DFT results

Crystal & Space group & Case & Theory & Remark & Result & observed \\
\hline
AuSi gate electrode on amorphous HfO2 & - & - & DFT (r2SCAN) & a learned potential made the glass; this method failed a lab check: effective work function on HfO₂ & effective work function (EWF) 3.81 eV & - \\
ScZr2NiCu2Al3 & Amm2 & - & DFT (r2SCAN) & - & orbital-resolved DOS at E_F for Sc 3d (eV⁻¹ per Sc atom) 0.87; orbital-resolved DOS at E_F for Zr 4d (eV⁻¹ per Zr atom) 1.04; orbital-resolved DOS at E_F for Ni 3d (eV⁻¹ per Ni atom) 0.30; orbital-resolved DOS at E_F for Cu 3d (eV⁻¹ per Cu atom) 0.15; orbital-resolved DOS at E_F for Al 3p (eV⁻¹ per Al atom) 0.34 & - \\
IrRuYZr & P4mm, #99 & - & DFT (r2SCAN) & - & Ir 5d orbital occupancy per atom 8.1; band center ε_5d − E_F of occupied Ir states -3.06 eV & - \\
indium niobate (InNbO4) & P2/c, #13 & H interstitial (H_{i}) & r2SCAN with HSE06 band edges & further charges may be stable & trap level E_t − E_v (1+/0) 4.15 eV; trap depth E_c − E_t (1+/0) 0.65 eV & - \\
(120) AlIrSi surface & Amm2, #38 & - & RPA, on RPBE's structures & - & E_ads^RPA(CO) -1.58 eV & - \\
MnRh2S4 & Fd-3m, #227 & - & hybrid DFT (HSE06) & - & calculated min. direct gap 1.91 eV & - \\
O7S2Sr2 & Cm, #8 & evaluated at temperature T = 300 K & DFT (r2SCAN) & - & 3rd-order/2nd-order force ratio in percent for thermal displacements with classical statistics 14 & - \\
C14 GdRu2 & - & - & DFT (PBE) & - & formation energy per atom -0.2 eV/atom & formation enthalpy = -65.1 kJ/mol (powder, direct synthesis calorimetry) \\
Pm-3m Cu3Au(100)/Fd-3m MgIn2S4(100) & - & - & r2SCAN+rVV10 & - & minimum interfacial distance 2.25 Å; dipole-induced potential shift at the interface -0.566 eV & - \\
Sc6Sn2O & Fm-3m & - & DFT (r2SCAN) & - & Sc 3d orbital occupancy per atom 1.9; band center ε_3d − E_F of occupied Sc states -1.77 eV; Sn 5s orbital occupancy per atom 1.4; band center ε_5s − E_F of occupied Sn states -8.31 eV; Sn 5p orbital occupancy per atom 3.4; band center ε_5p − E_F of occupied Sn states -2.99 eV & - \\
Ba2CuF6 & Cmce, #64 & - & DFT (r2SCAN) & - & elastic compliance S11 at 0 K 19.3 1/TPa; elastic compliance S22 at 0 K 18.7 1/TPa; elastic compliance S33 at 0 K 21.3 1/TPa; elastic compliance S12 at 0 K -7.12 1/TPa; elastic compliance S13 at 0 K -7.07 1/TPa; elastic compliance S23 at 0 K -6.79 1/TPa & - \\
Ga4Ni4Y3 & I-43m, #217 & - & DFT (r2SCAN) & - & formation energy per atom -0.6 eV/atom & - \\
C16H12I2MnN8 & C2/c & - & r2SCAN+rVV10 & - & magnetization M 0.1 μB per atom & - \\
strontium indium sulfide (SrIn2S4) & Fddd, #70 & In antisite on the S site (In_{S}), 32h site at (0.02, -0.0, 0.66) & DD-RSH-CAM & further charges may be stable & trap level E_t − E_v (3+/1+) 1.66 eV; trap depth E_c − E_t (3+/1+) 2.17 eV; trap level E_t − E_v (1+/0) 2.87 eV; trap depth E_c − E_t (1+/0) 0.95 eV; trap level E_t − E_v (0/1-) 3.00 eV; trap depth E_c − E_t (0/1-) 0.83 eV & - \\
GeRh2V & I4/mmm, #139 & - & r2SCAN + SOC & - & MAE/V 0.70 MJ/m³; magnetic anisotropy energy (MAE) 0.24 meV per magnetic atom; anisotropy field 6.4 T; magnetic hardness parameter κ 3.39; theoretical limit of the magnetic energy product (BH)_max 15 kJ/m³; μ₀M_spin 0.28 T & - \\
Br6CaLaNa & P3, #143 & - & GW (G₀W₀@HSE06) & - & calculated direct band gap 6.519 eV & - \\
BaPt2S4 & P2_1/m, #11 & - & r2SCAN + SOC & The undoped crystal's own electrons and holes change the coefficient by 10 μV/K or more up to 10¹⁸ per cm³ at 900 K, and the second set's often at heavier doping and lower temperature too. Those values hang on the gap, and on giving electrons and holes the same relaxation time. r2SCAN usually makes a gap too narrow. HSE06 gives these bands a gap of 2.12 eV & n_i at 900 K 6.4e+16 per cm³ & - \\
Hg2Pb2Se3Te & P3m1, #156 & - & DFT (r2SCAN) & - & average volume per atom 35 Å3/atom & - \\
AgCu2Sr2 & Immm, #71 & - & DFT (r2SCAN) & - & average volume per atom 24 Å3/atom & - \\
sinoite (disilicon dinitride oxide) & - & (010) biaxial strain, ε = -3% & DFT (r2SCAN) & - & lattice parameter a 8.618 Å; lattice parameter b 5.569 Å; c lattice constant 4.710 Å; theoretical density 2.943 g/cm3; average nearest-neighbor distance 1.648 Å; shortest center-to-vertex distance in the Si coordination polyhedron 1.613 Å & Si2N2O (Cmc21): a = 8.872, b = 5.492, c = 4.849 Å (diffraction, on the paper's own axes); unstrained Si2N2O (orthorhombic, Cmc21): density = 2.81 g/cm³ (theoretical (full) density) \\
CaSiSr & Pnma, #62 & Li-for-Ca substitution (Li_{Ca}) & r2SCAN with HSE06 band edges & - & trap level E_t − E_v (0/1-) 0.01 eV; trap depth E_c − E_t (0/1-) 0.84 eV & - \\
Au3Cr2Cu & P4/mmm, #123 & - & OFR2 & not the ground state & density of states within about 0.2 eV of the Fermi energy 0.675 states/eV per atom; spin polarization around the Fermi energy 45.89 %; highest spin magnetic moment among all atomic sites 3.533 μ_B & - \\
Hf2AgN & Cmcm & neutral N vacancy, N-rich & DFT (r2SCAN) & - & E_f 4.3 eV & - \\
NbSe4Te2W2 & P3m1, #156 & - & PBEsol+DMFT & - & largest screened d-shell local moment in the paramagnetic phase 0.279 μ_B; maximum instantaneous local moment of a d shell 1.754 μ_B; quasiparticle mass enhancement 1.119 & - \\
vanadium oxytrifluoride (VOF3) & P2_1/c, #14 & - & r2SCAN+rVV10 shifted to the HSE06 gap & - & long-wavelength refractive index 1.93; ion-clamped dielectric constant 3.74; n(589 nm) 1.99; long-wavelength Δn 0.239; Δn at 589 nm 0.269; Abbe's number 22 & - \\
(20-1) Ir2Mn surface & Cm, #8 & top layer 3 Ir, then Mn2Ir & DFT (r2SCAN) & - & vacuum work function 5.4 eV & - \\
AgSe3TlU & Cmcm, #63 & evaluated at temperature T = 300 K & r2SCAN+rVV10 & - & lattice heat conductivity 0.65 W/(m K); monoisotopic lattice thermal conductivity 0.66 W/(m K); lattice thermal conductivity at a grain size of 100 nm 0.59 W/(m K); lattice heat diffusivity 0.43 mm²/s; C_V per unit volume 1.51 MJ/(m³ K); heat-capacity-weighted anharmonic linewidth-to-frequency ratio in percent 4.9 & - \\
FeHLi2O8P2 & P2_1, #4 & - & r2SCAN+U & - & formation energy per atom -2.3 eV/atom & - \\
D022 vanadium trialuminide & - & (110) biaxial strain, ε = -0.5% & DFT (r2SCAN) & - & lattice parameter a 3.737 Å; c lattice constant 8.200 Å; theoretical density 3.825 g/cm3; average nearest-neighbor distance 2.634 Å; shortest center-to-vertex distance in the V coordination polyhedron 2.634 Å; first-shell V bond distance (max.) 2.774 Å & unstrained VAl3 (D022, I4/mmm): a = 3.78, c = 8.321 Å \\
CsRb5Te3 & P3m1 & - & HSEsol & - & calculated E_g 2.6 eV & - \\
Cu4LaPt & P-6m2, #187 & - & SCAN & - & density of states within about 0.2 eV of the Fermi energy 0.430 states/eV per atom & - \\
hafnium oxide (HfO2) & Pca2_1, #29 & - & DFT (r2SCAN) & - & average linear CTE at 1000 K 8.6 ppm/K; average linear CTE at 1300 K 8.6 ppm/K & - \\